| Formula | Space group | Functional | Result | observed |
|---|---|---|---|---|
| K2NaMnF6 | P4/mnc | r²SCAN+U | mass per unit volume 3.16 g cm⁻³; energy relative to the most stable decomposition products -31 meV atom⁻¹ | - |
| MgTiS3 | R-3 | DFT (PBEsol) | mass per unit volume 2.991 g cm⁻³; average distance from each atom to its closest neighbor 2.403 Å; a-axis length 6.160 Å; lattice constant c 17.07 Å; mean distance between the sulfur site and the 4 closest atoms 2.488 Å | - |
| YCu3S3 | R-3 | r²SCAN+D4 | mass per unit volume 5.17 g cm⁻³; energy relative to the most stable decomposition products 4 meV atom⁻¹ | YCu3S3 (trigonal, P-3): density = 4.7 g/cm³ (pycnometric) |
| Co | P-3m1 | DFT (r2SCAN) | mass per unit volume 9.11 g cm⁻³; energy relative to the most stable decomposition products 23 meV atom⁻¹; atomization energy per atom 4.71 eV atom⁻¹; DOS at EF 0.81 per eV per atom | Co (hcp, P63/mmc): cohesive energy = 4.39 eV per atom; Co (α, hcp, P63/mmc): density = 8.9 g/cm³ (293 K) |
| Pb2Mg5Se7 | C2/m | r²SCAN+rVV10 | mass per unit volume 5.65 g cm⁻³; energy relative to the most stable decomposition products 48 meV atom⁻¹; atomization energy per atom 3.64 eV atom⁻¹ | - |
| Ni2F5 | P-1 | r²SCAN+U | mass per unit volume 4.67 g cm⁻³; energy relative to the most stable decomposition products 47 meV atom⁻¹ | - |
| Ca2Fe2O5 | C2 | r²SCAN+U+rVV10 | mass per unit volume 3.78 g cm⁻³; energy relative to the most stable decomposition products 116 meV atom⁻¹ | Ca2Fe2O5 (Pnma): density = 4.02 g/cm³ (single crystal, X-ray density, X-ray diffraction) |
| calcite-type MgCO3 | - | DFT (PBEsol) | mass per unit volume 3.016 g cm⁻³; average distance from each atom to its closest neighbor 1.454 Å; a-axis length 4.648 Å; lattice constant c 14.88 Å; mean interatomic distance between magnesium and its 6 nearest neighbouring atoms 2.098 Å | density = 2960 kg/m³ (298 K), a = 4.633, c = 15.018 Å (powder XRD) |